Benchmark for wolframite-type MgWO4

Static dielectric constant. Calculations give 15.3 with BLYP, 13.5 with DFT-HSE06, 13.3 with DFT-r2SCAN, 14.7 with PBE+U, 13.1 with r2SCAN+rVV10, 13.2 with r2SCAN+D4, 14.7 with DFT-PBE, 13.3 with DFT (LDA), 12.7 with r2SCAN0, 13.8 with DFT-PBEsol, 13.1 with r2SCANh, 12.9 with HSEsol, 13.1 with r2SCAN+D3 and 13.5 with PBE0. Measurements give 18 (298 K, component eps11, 5-500 kHz).

Bulk modulus. Calculations give 151 GPa with LAK, under hydrostatic pressure, 146 GPa with DFT-HSE06, 143 GPa with DFT-PBEsol, 150 GPa with DFT-r2SCAN, 140 GPa with revPBE+D3, 132 GPa with DFT-PBE, 135 GPa with PBEsol, Reuss's bound at 300 K, on the crystal relaxed again in that, 133 GPa with PET-OMAD, Reuss's bound at 300 K, on a structure that the potential relaxed and DFT didn't, 140.3 GPa with PET-OMAD-S (machine-learned potential), 125 GPa with BLYP, 150 GPa with MS2, 157 GPa with DFT (LDA), 151 GPa with the RPA on the bulk modulus (on r2SCAN's orbitals) and 146 GPa with PBE0. Measurements give 160 GPa (wolframite, powder, high-pressure x-ray diffraction).

Thermal expansion at 300 K. Calculations give 7.8 10⁻⁶/K with r2SCAN+U, 7.5 10⁻⁶/K with DFT-r2SCAN, 7.314 10⁻⁶/K with PET-OMAD-S (machine-learned potential), 7.086 10⁻⁶/K with DFT-PBEsol and 7.5 10⁻⁶/K with r2SCAN+U, quasi-harmonic to first order. Experiment gives 8.26 10⁻⁶/K (along b, 303 to 873 K, high-temperature powder XRD).

Entropy at 300 K. Calculations give 102.3 J/(K mol MgWO4) with DFT-PBEsol and 103.7 J/(K mol MgWO4) with PET-OMAD-S (machine-learned potential). Measurements give 101.17 J/(mol K) (standard entropy, monoclinic, 298.15 K), 101 J/(mol K) (standard entropy, 298 K) and 101.2 J/(mol K) (standard entropy, monoclinic, 298 K).

Formation energy. Calculations give -2.604 eV/atom with rev-vdW-DF2, -2.463 eV/atom with BEEF-vdW, -2.369 eV/atom with revPBE+D3, -2.472 eV/atom with PBE+D3, -2.655 eV/atom with DFT-r2SCAN, -2.544 eV/atom with vdW-DF-cx, -2.657 eV/atom with SCAN, -2.464 eV/atom with PBE0, -2.496 eV/atom with DFT-PBEsol, -2.436 eV/atom with DFT-PBE, -2.72 eV/atom with optB88-vdW, -2.797 eV/atom with DFT (LDA), -2.59 eV/atom with RPA, on the r2SCAN structure and -2.476 eV/atom with MS2. Experiment gives -1517 kJ/mol, or -2.621 eV/atom (formation enthalpy, 298 K, Kubaschewski's thermochemical tables), -1516 kJ/mol, or -2.619 eV/atom (formation enthalpy, 298 K), -345.2 kcal/mol, or -2.495 eV/atom (formation enthalpy, 298 K) and -1517 kJ/mol, or -2.6206 eV/atom (formation enthalpy, 298 K).

Density. Calculations give 6.877 g/cm³ with DFT-PBEsol, 6.91 g/cm³ with derived from the RPA on the volume (on r2SCAN's orbitals), 6.95 g/cm³ with r2SCANh, 6.8 g/cm³ with rev-vdW-DF2, 7.02 g/cm³ with r2SCAN0, 6.89 g/cm³ with DFT-r2SCAN, 6.89 g/cm³ with r2SCAN+U, 6.89 g/cm³ with DFT-HSE06, 6.96 g/cm³ with r2SCAN+rVV10 and 6.666 g/cm³ with DFT-PBE. Experiment gives 6.89 g/cm³ and 6.8 g/cm³ (monoclinic).

Volume. Calculations give 11.12 Å³/atom with optB88-vdW, 10.93 Å³/atom with DFT-HSE06, 11.18 Å³/atom with B3LYP, 10.9 Å³/atom with PET-MAD (a learned potential that was trained on r2SCAN), at its own relaxed structure and not DFT's, 10.93 Å³/atom with PBE0, 10.93 Å³/atom with DFT-r2SCAN, 11.3 Å³/atom with DFT-PBE, 11.45 Å³/atom with PET-OMat-S (machine-learned potential), 10.84 Å³/atom with r2SCAN+D4, 11.06 Å³/atom with revPBE+D3, 10.89 Å³/atom with the RPA on the volume (on r2SCAN's orbitals), 10.95 Å³/atom with DFT-PBEsol, 11.31 Å³/atom with PBE+U and 10.63 Å³/atom with DFT (LDA). Experiment gives 10.98 Å³/atom (diffraction) and 11.00 Å³/atom (diffraction).

Highest zone-center phonon (calculated without LO-TO splitting). Calculations give 926 cm⁻¹ with r2SCAN+rVV10, 883 cm⁻¹ with DFT-PBE, 941 cm⁻¹ with DFT-HSE06, 901 cm⁻¹ with vdW-DF-cx, 901.9 cm⁻¹ with DFT-PBEsol, 921 cm⁻¹ with DFT-r2SCAN, 873 cm⁻¹ with revPBE, 927 cm⁻¹ with r2SCAN+D3, 942 cm⁻¹ with PBE0, 895.9 cm⁻¹ with PET-OMAD-S (machine-learned potential), 920 cm⁻¹ with r2SCAN+U, 920 cm⁻¹ with MS2, 919 cm⁻¹ with DFT (LDA) and 893 cm⁻¹ with optB88-vdW. Measurements give 916.8 cm⁻¹ (wolframite, 298 K, highest Raman-active mode, Ag; infrared modes not listed, Raman spectroscopy) and 917 cm⁻¹ (Raman spectroscopy).

Heat capacity at 300 K. Calculations give 109.2 J/(K mol MgWO4) with DFT-r2SCAN, 109.2 J/(K mol MgWO4) with r2SCAN+U, quasi-harmonic to first order, at constant pressure, with the electrons' part, if any, 109.7 J/(K mol MgWO4) with DFT-PBEsol and 110.3 J/(K mol MgWO4) with PET-OMAD-S (machine-learned potential). Experiment gives 109 J/(mol K) (heat capacity, 296.01 K), 26.14 cal/(mol K) (heat capacity, 298 K) and 109.08 J/(mol K) (heat capacity, 298.15 K, low-temperature calorimetry).

Pressure slope of the gap. Calculations give 6.6 meV/GPa with DFT-r2SCAN. Experiment gives 13 meV/GPa (wolframite, single crystal, direct gap, approximate slope, up to 10 GPa, optical absorption).